Calculated properties

| Formula | Space group | System | Functional | Remark | Result | expt. |
|---|---|---|---|---|---|---|
| Mg₂La₂Sb₂O | I4/mmm | - | DFT-PBEsol | without LO-TO splitting | maximum zone-center phonon frequency (no LO-TO splitting) 305 cm-1 | - |
| Ni₅SbTe₂ | I4/mmm | at a pressure of 4 GPa | r2SCAN+rVV10 | - | volumetric strain -6.096 % | - |
| CrB-type SrSi | Cmcm | - | DFT (r2SCAN) | - | bulk modulus B0 47 GPa | - |
| MnIr₃ | I4/mmm | - | DFT (r2SCAN) | - | volume per atom 13.9 Å^3/atom | - |
| Ti₃Au₃Zn₃Al₂Ga | P1̄ | P1̄-ordered, unlike-pair fraction 44% | hybrid DFT (HSE06) | doubtful: it includes the strain energy of another functional's geometry | E_form -0.37 eV/atom | - |
| PrGeSi | Imma | - | DFT (r2SCAN) | - | E_form -0.65 eV/atom | - |
| W₂TiMoTe₈ | Pmm2 | - | DFT (LDA) | doubtful: it includes the strain energy of another functional's geometry | E_form -0.23 eV/atom | - |
| Y2GeTaN5 | Cmc21 | - | DFT (r2SCAN) | - | mean atoms-in-molecules (AIM) charge on Y 2.04 e; mean atoms-in-molecules (AIM) charge on Ge 2.02 e; mean atoms-in-molecules (AIM) charge on Ta 2.56 e; mean atoms-in-molecules (AIM) charge on N -1.73 e | - |
| Pt₂CuGa | Pmmm | - | DFT-PBEsol | - | bulk modulus B0 220 GPa | - |
| HfGaGe | Cmcm | - | DFT (r2SCAN) | - | reflectance trough wavelength 680 nm; R_min at the reflectivity dip 48 % | - |
| YPd4Ge | Pmma | - | DFT (r2SCAN) | - | ε″ (interband, 0.5 eV) 55; ε″ (interband, 0.75 eV) 41; ε″ (interband, 1 eV) 39; ε″ (interband, 1.25 eV) 35; ε″ (interband, 1.5 eV) 28; ε″ (interband, 2 eV) 22 | - |
| Ta₂Ru₃Sn₂ | R3m | p-type carriers | HSE06 with spin–orbit coupling | - | max. power factor/τ (T = 300 K) 15 ×10¹⁰ W/(m K² s); max. power factor/τ (T = 600 K) 36 ×10¹⁰ W/(m K² s); max. power factor/τ (T = 900 K) 55 ×10¹⁰ W/(m K² s) | - |
| SnGeO₂ | P4mm | - | r2SCAN+rVV10 | - | softest optical mode frequency at q = 0 (negative if unstable) 57.06 cm-1 | - |
| Li₂Ca₃Al | P3̄m1 | - | DFT (r2SCAN) | - | 400–700 nm absorption cross section per volume of a sphere in water in the small-particle limit 40 μm²/μm³; 700–1350 nm absorption cross section per volume of a sphere in water in the small-particle limit 9.0 μm²/μm³ | - |
| RbLaW₂O₈ | C2/m | - | DFT (r2SCAN) | - | specific heat cv at 298 K 0.318 J/g·K | - |
| RhPdPtSn | Pmmm | - | DFT (r2SCAN) | - | EFG tensor eigenvalue Vzz for Sn 4.08 ×10²¹ V/m²; EFG asymmetry (Sn) 0.11 | - |
| Sc₈Fe₂Au | C2/m | - | DFT (r2SCAN) | - | E_form -0.08 eV/atom | - |
| Ga₂P₂SnO₈ | P3̄ | at the lattice parameters of In₂P₂SnO₈ | HSEsol | - | calculated lowest direct band-gap energy E_dir 5.052 eV | - |
| η-AuSn₄ | Ccce | - | PET-OMATPES (a learned potential that was trained on r2SCAN), at its own relaxed structure and not DFT's | - | volume per atom 25.6 Å^3/atom | AuSn4 (Aea2): volume 24.84 Å³/atom (diffraction) |
| NiAl5 | I4/mcm | - | DFT (r2SCAN) | - | unscreened Drude plasma frequency ħω_p 4.56 eV; lowest bare plasma energy over all polarisations 3.91 eV; lowest-energy plasmon 16.46 eV; −Re(ε)/Im(ε) at a wavelength of 633 nm 0.09; solar absorptance at zero transmittance 32 %; visible light transmittance of a 10 nm film 10 % | - |
| rhombohedral LaAlO₃ | R3̄c | V_O–Mg_Al | DFT (r2SCAN) | a level of Mg_Al–v_O may be missing | energy of the lowest-lying structure found with net charge +1 and pair distance 4.14 Å, referenced to the closest pair 0.11 eV; energy of the lowest-lying structure found with net charge +1 and pair distance 4.34 Å, referenced to the closest pair 0.10 eV; energy of the lowest-lying structure found with net charge +1 and pair distance 4.35 Å, referenced to the closest pair 0.11 eV | - |
| SnCl₄·8H₂O | C2/c | - | DFT (r2SCAN) | - | r2SCAN band gap before spin-orbit correction 4.10 eV | - |
| CeRu₂Si₂ | I4/mmm | - | AM05 | - | unit-cell edge length a 4.148 Å; c lattice constant 9.588 Å | a = 4.19, c = 9.78 Å |
| MnCo₂InN | P4/mmm | - | DFT-PBEsol | doubtful | volume per atom 10.9 Å^3/atom | - |